compound, symmetry, case, method, atomic volume [Å^3/atom], lab value
TiNbMoAl, F-43m, -, PBEsol, 16.0, -
anti-NiAs-type NbN, -, at 4 GPa, revPBE, 10.7, NbN (P63/mmc) at ambient pressure: volume 10.55 Å³/atom (diffraction)
Sr2CaC3S, P21/m, no spin, r2SCAN, 19.6, -
LiSi8, P-43m, -, r2SCAN, 18.4, -
LaPdPb2, P4/mmm, -, PET-OMAD-S (machine-learned potential), 25.2, -
ThMo2SiC, Cmcm, -, r2SCAN, 16.9, -
Zr2Ni, I4/mcm, -, LDA, 17.2, volume 18.47 Å³/atom (diffraction)
TiNb2CN2, I4/mmm, -, PBEsol, 10.4, -
KScTe4, P4/nbm, -, r2SCAN, 32.5, -
ThPo, Pm-3m, -, r2SCAN, 30.9, -
CsZnMoF6, Imma, -, r2SCAN+U, 16.9, -
MgWO4, F-43m, -, HSE06, 26.0, MgWO4 (P2/c): volume 10.98 Å³/atom (diffraction)
NaI, Fm-3m, -, PBEsol, 32.9, volume 33.90 Å³/atom (diffraction)
B4H4S6, P1, -, r2SCAN, 19.2, -
RbLiF2, C2/c, -, r2SCAN, 15.6, volume 15.92 Å³/atom (diffraction)
β-BiI, C2/m, -, r2SCAN+D4, 41.5, volume 39.78 Å³/atom (diffraction)
HfZrC2, P-6m2, -, MACE-MPA-0 (machine-learned potential), 14.7, -
cubic ZnIn2S4, Fd-3m, -, MS2, 21.4, volume 21.21 Å³/atom (diffraction)
AuInTe2, I-42m, -, r2SCAN+rVV10, 33.4, -
cubic Na2S, -, +2% biaxial strain in the (001) plane, vdW-DF, 25.2, unstrained Na2S (Fm-3m): volume 23.39 Å³/atom (diffraction)
TlMg2SbTe4, R-3m, -, r2SCAN+rVV10, 30.8, -
SrLaPt2Sb2, P63/mmc, -, r2SCAN, 26.5, -
NaTaSeS, P3m1, -, r2SCAN, 19.0, -
TaVCoB5, Cmcm, -, r2SCAN, 8.3, -
AcPbBi2, P4/mmm, -, r2SCAN+rVV10, 32.4, -
carobbiite (KF), -, +2% biaxial strain in the (001) plane, PBEsol, 19.3, unstrained KF (Fm-3m): volume 19.11 Å³/atom (diffraction)
CeZr, R-3m, -, PBE, 25.4, -
Ti2SbS, P63/mmc, -, r2SCAN, 17.7, -
rock-salt BaSe, -, -, MACE-MPA-0+D3(BJ) (machine-learned potential), 35.9, volume 35.94 Å³/atom (diffraction)
RbCaAs, P4/nmm, -, rev-vdW-DF2, 34.8, -
rock-salt SrS, Fm-3m, -, PBEsol, 26.7, volume 27.27 Å³/atom (diffraction)
Sc2TaMoC4, P2/m, -, r2SCAN, 11.4, -